We ran HISS on the (11-20) surface of LaScO3 (P-6m2) (8.9 Å film) and found that its computed energy band gap is 2.11 eV. In the lab, bulk LaScO3 (Pnma) shows a band gap of 6.0 eV (onset of optical conductivity).
When Nb₅N₄ (Pm, monoclinic) is calculated with r2SCAN, the computed energy band gap is 0.00 eV. Experiment gives NbN0.8 (alloy, tetragonal, I4/mmm) a band gap of 0 eV (a metal, no gap).
We ran HSE06+D3 on SiSSe (P2₁/c, monoclinic) and found that its computed energy band gap is 3.90 eV.
We ran r2SCAN on Rh6Zn5In (Immm) and found that its computed energy band gap is 0.00 eV.
When CdHg3SSeTe2 (Cm) is calculated with r²SCAN0+SOC, the computed energy band gap is 0.97 eV.
When GaFe₃TiHf (R3m, rhombohedral) is calculated with r2SCAN, the computed energy band gap is 0.00 eV.
When BiPt₂Y₅ (I4/mcm, tetragonal) is calculated with r2SCAN, the computed energy band gap is 0.00 eV.
When CdLiCl₃ (Pm3̄m, cubic) is calculated with GW (G₀W₀@PBE) (remark: doubtful: differences from other cells or methods may come from unequal k-meshes, smearings or other settings), the computed energy band gap is 4.00 eV.
We ran DD-r²SCANH on FrBrCl (C2/m, monoclinic) (pressure: 4 GPa) and found that its computed energy band gap is 4.02 eV.
We ran PBEsol on CuRb₂Po₂ (Ibam, orthorhombic) (+0.5% (001) biaxial strain) and found that its computed energy band gap is 0.00 eV.
We ran GW (G₀W₀@r²SCAN) on BeGeAsP (I2₁2₁2₁, orthorhombic) and found that its computed energy band gap is 1.62 eV.
When a thin film exposing the (112̄0) face of MoTiC (≈8 Å thick, Ti → Al substitution at the outermost Ti sites) is calculated with PBEsol, the computed energy band gap is 0.00 eV.